| formula | symmetry | system | functional | remark | result | observed |
|---|---|---|---|---|---|---|
| Sr<sub>2</sub>Au<sub>7</sub>In<sub>2</sub> | C2/m | - | r2SCAN | - | g(E<sub>F</sub>) 0.32 per eV per atom | - |
| LaZnSi | I41md | - | SevenNet-l3i5 (machine-learned potential) | - | elastic tensor component C<sub>44</sub> 29.14 GPa; Poisson's ratio (Hill) 0.327; longitudinal sound velocity v<sub>l</sub> (polycrystalline) 4.461 km/s; speed of sound (shear waves, polycrystal) 2.261 km/s; θ<sub>D</sub>^el 267.3 K | - |
| BaCaMgP<sub>2</sub> | P3m1 | - | r2SCAN | - | net magnetization 0.00 μB per atom | - |
| Hf<sub>6</sub>MnBi<sub>2</sub> | P-62m | - | r2SCAN | - | energy relative to competing phases 36 meV/atom; total density of states (TDOS) at E<sub>F</sub> 0.39 per eV per atom | - |
| CuCN<sub>2</sub> | R-3m | - | PET-OMAD-S (machine-learned potential) | without LO-TO splitting | maximum zone-center phonon frequency (no LO-TO splitting) 1928 cm-1 | - |
| Ti2FePdSb2 | I-42d | - | HSE06 | HSE06's gap comes out well under the semilocal one, so its electrons may have settled in another state | calculated energy gap 0.00 eV | - |
| LaRhPb | P-62m | - | r2SCAN | - | La 5d partial density of states at the Fermi level per eV per La atom 0.96; La 4f partial density of states at the Fermi level per eV per La atom 0.14; Rh 4d partial density of states at the Fermi level per eV per Rh atom 0.63; Pb 6s partial density of states at the Fermi level per eV per Pb atom 0.023; Pb 6p partial density of states at the Fermi level per eV per Pb atom 0.92 | - |
| ordered Mg<sub>0.125</sub>Zn<sub>0.875</sub>Se | F-43m | electron carriers | HSE06+SOC | - | thermopower at 600 K for a doping level of 1e+18 cm⁻³ -336 uV/K; thermopower at 600 K for a doping level of 1e+19 cm⁻³ -155 uV/K; thermopower at 600 K for a doping level of 1e+20 cm⁻³ -46 uV/K | - |
| ScHfN<sub>2</sub>(001) | P4/mmm | terminated by HfN over ScN | r2SCAN | - | vacuum work function 1.88 eV | - |
| LiNdSn<sub>2</sub>O<sub>6</sub> | Pmc2<sub>1</sub> | - | r2SCAN | 4f moments left out | partial atomic volume of the most easily extracted lithium atom -3.2 Å^3; ΔM<sub>tot</sub> of the cell on removal of one Li atom 1 Bohr magnetons | - |
| Ba<sub>3</sub>Mn<sub>2</sub>RuO<sub>9</sub> | R3m | - | r2SCAN+U | - | energy above the convex hull 12 meV/atom; crystallographic density D<sub>x</sub> 6.34 g/cc | - |
| wurtzite AlSb | P6<sub>3</sub>mc | - | r2SCAN+rVV10 | - | valence-band separation E<sub>v1</sub> − E<sub>v2</sub> 0.00 eV | - |
| KNaSnF6 | Pna21 | - | r2SCAN | - | energy above the convex hull 0.0 meV/atom; cohesive energy of the solid 4.13 eV per atom; crystallographic density D<sub>x</sub> 3.43 g/cc; formation energy per atom including spin-orbit coupling -2.965 eV per atom | - |
| CaCd<sub>5</sub> | P6/mmm | using the CaAu<sub>5</sub> cell parameters | r2SCAN | - | avg. NN distance r<sub>NN</sub> 2.857 Å; average distance from the Cd site to its first coordination shell 2.809 Å | - |
| Ba16W7ReO39N | Cm | - | HSE06 | - | calculated band gap with SOC 2.80 eV; crystallographic density D<sub>x</sub> 7.26 g/cc; energy relative to competing phases 24 meV/atom | - |
| Li<sub>2</sub>In<sub>2</sub>SiS<sub>6</sub> | Cc | - | B3LYP | - | calculated energy gap 3.48 eV | band gap = 3.61 eV (powder) |